Calculated properties

Task: estimate the r2SCAN with spin–orbit coupling result for cubic ordered Mg0.75Zn0.25Se (No. 215).
Answer: r²SCAN bandgap including SOC 2.73 eV

Q: What does r2SCAN with spin–orbit coupling give for triclinic C12H12BrIO2 (No. 2)?
A: The r²SCAN bandgap including SOC is 3.49 eV.

Q: What does r2SCAN with spin–orbit coupling give for rhombohedral Ag2F12Hf3O (No. 166)?
A: The r²SCAN bandgap including SOC is 3.43 eV.

Q: What does r2SCAN with spin–orbit coupling give for ZrGeF6 (Fm-3m)?
A: The r²SCAN bandgap including SOC is 4.82 eV.

Task: estimate the r2SCAN with spin–orbit coupling result for double perovskite AgBr6Cs2Sc.
Answer: r²SCAN bandgap including SOC 3.11 eV

Task: estimate the r2SCAN with spin–orbit coupling result for trigonal MoSSe (No. 164).
Answer: r²SCAN bandgap including SOC 0.87 eV
In experiments on MoSSe (P3m1), the optical gap is 1.78 eV (film, 1 layer, 0 K, photoluminescence of the neutral exciton).

Q: What does r2SCAN with spin–orbit coupling give for rhombohedral S2Sn (No. 166)?
A: The r²SCAN bandgap including SOC is 1.62 eV.
When S2Sn (P-3m1) is measured, the band gap is 2.17 eV.

Task: estimate the r2SCAN with spin–orbit coupling result for monoclinic AlGaS3 (No. 12).
Answer: r²SCAN bandgap including SOC 2.29 eV

Task: estimate the r2SCAN with spin–orbit coupling result for tetragonal F8Li2PbZr (No. 82).
Answer: r²SCAN bandgap including SOC 5.38 eV

Q: What does r2SCAN with spin–orbit coupling give for tetragonal Cr2LaO8Rb (No. 126)?
A: The r²SCAN bandgap including SOC is 2.74 eV.

Task: estimate the r2SCAN with spin–orbit coupling result for orthorhombic CsLi2P (No. 59).
Answer: r²SCAN bandgap including SOC 1.39 eV

Q: What does r2SCAN with spin–orbit coupling give for rhombohedral H6RhY (No. 166)?
A: The r²SCAN bandgap including SOC is 1.38 eV.

Task: estimate the r2SCAN with spin–orbit coupling result for C18H21N (P-1).
Answer: r²SCAN bandgap including SOC 4.51 eV

Task: estimate the r2SCAN with spin–orbit coupling result for rhombohedral HfO12Rb2U3 (No. 166).
Answer: r²SCAN bandgap including SOC 1.64 eV

Q: What does r2SCAN with spin–orbit coupling give for monoclinic Cl6CsRb2Sc (No. 14)?
A: The r²SCAN bandgap including SOC is 4.51 eV.

Q: What does r2SCAN with spin–orbit coupling give for trigonal Ba2CaSe3 (No. 164)?
A: The r²SCAN bandgap including SOC is 2.15 eV.